Within HSE, delafossite CuScO₂ (No. 166) (biaxially strained by +1.5% in the (0001) plane) is found to have a unit cell dimension a of 3.278 angstrom, a lattice parameter c of 16.98 angstrom, a mass density of 4.432 g/cm3, an average nearest-neighbor distance ⟨dNN⟩ of 1.911 angstrom, a shortest Sc–neighbor distance in the first coordination shell of 2.138 angstrom and a maximum first-shell bond length around scandium of 2.138 angstrom. Experiment gives unstrained CuScO2 (R-3m) a = 3.216, c = 17.089 Å (diffraction). The point defect In_{Ga} (next to 2 As and 2 P) in Ga₅P₂As₂Sb (No. 5) (1/15 substitution) was studied in r²SCAN, where its unit cell dimension a equals 12.72 angstrom, its b lattice parameter equals 5.702 angstrom, its lattice parameter c equals 8.995 angstrom, its mean distance between the dopant and its 4 nearest neighbours equals 2.579 angstrom and its change in cell volume per atom equals 1.606 %.